DFT results

r2SCAN+U predicts that rhombohedral CoSn(BO$_3$)$_2$ in #148 (absolute temperature 300 K) has a lattice thermal conductivity of 15 W/(m K), an isotopically pure lattice thermal conductivity of 16 W/(m K), a lattice thermal conductivity in 100 nm grains of 8.8 W/(m K), a lattice thermal diffusivity of 5.7 mm²/s, an isochoric heat capacity of 2.67 MJ/(m³ K) and a heat capacity weighted anharmonic linewidth percent of frequency of 0.92. r2SCAN+rVV10 gives cubic CsAuCl$_3$ in #221 a mean interband ε2 from 800 to 2500 nm of 4.8. DD-RSH-CAM predicts that V$_\text{Te}$ in rhombohedral CdInSbTe in #160 (remark: further charges may be stable) has a transition level above valence band (+2/0) of 0.59 eV and a transition level below conduction band (+2/0) of 0.39 eV. PBEsol+SOC predicts that Ni3Sn in Pm-3m (on the lattice of Ni3Ga) has a theoretical band gap of 0.00 eV. When unstrained Ni3Sn (P63/mmc) is measured, the band gap is 0 eV (a metal, no gap). PBEsol+DMFT predicts that neutral V$_\text{Mo}$ in tetragonal MoGeO$_4$ in #109 (24-site supercell) has a largest lasting moment of a d shell in the paramagnet of 0.940 μB and a largest instantaneous moment of a d shell of 1.706 μB. r2SCAN+rVV10 with HSE06 band edges gives a cubic ZnTe (110)/cubic Cu$_2$O (110) junction a valence offset (film less substrate) of 0.0411 eV and a conduction offset (film less substrate) of 0.123 eV. DFT (r2SCAN) gives amorphous SiO2/HfO2 with an oxide layer of Na (remark: a learned potential made the glass) a threshold shift of -1.59 V, an added thickness of 1.55 Å and an energy per cation from its crystalline oxide of -1.29 eV. DFT (r2SCAN) predicts that neutral V$_\text{Zn}$ in cubic Mn$_3$ZnC in #221 (under zinc-rich conditions) has a unrelaxed formation energy of 2.87 eV and a change of net moment of 0.8 μB. r2SCAN+rVV10 predicts that monoclinic Sc$_5$SbTe$_5$ in #12 has a bulk modulus of 58 GPa. DFT (r2SCAN) gives triclinic BaSrSi$_4$O$_4$N$_4$ in #1 an elastic constant (C11) of 197 GPa, an elastic constant (C12) of 72.0 GPa, an elastic constant (C13) of 63.8 GPa, an elastic constant (C22) of 236 GPa, an elastic constant (C23) of 28.3 GPa and an elastic constant (C33) of 238 GPa. DFT (r2SCAN) predicts that orthorhombic Nb$_{14}$RhPt in #65 has an absorption of a small sphere in water (400 to 700 nm) of 13 μm²/μm³ and an absorption of a small sphere in water (700 to 1350 nm) of 2.9 μm²/μm³. HSE06 with spin–orbit coupling predicts that anti-Ruddlesden-Popper Ba$_4$Sb$_2$O has a undoped Seebeck coefficient with scattering by density of states (600 K) of -461 μV/K and a undoped Seebeck coefficient with scattering by density of states (900 K) of -364 μV/K.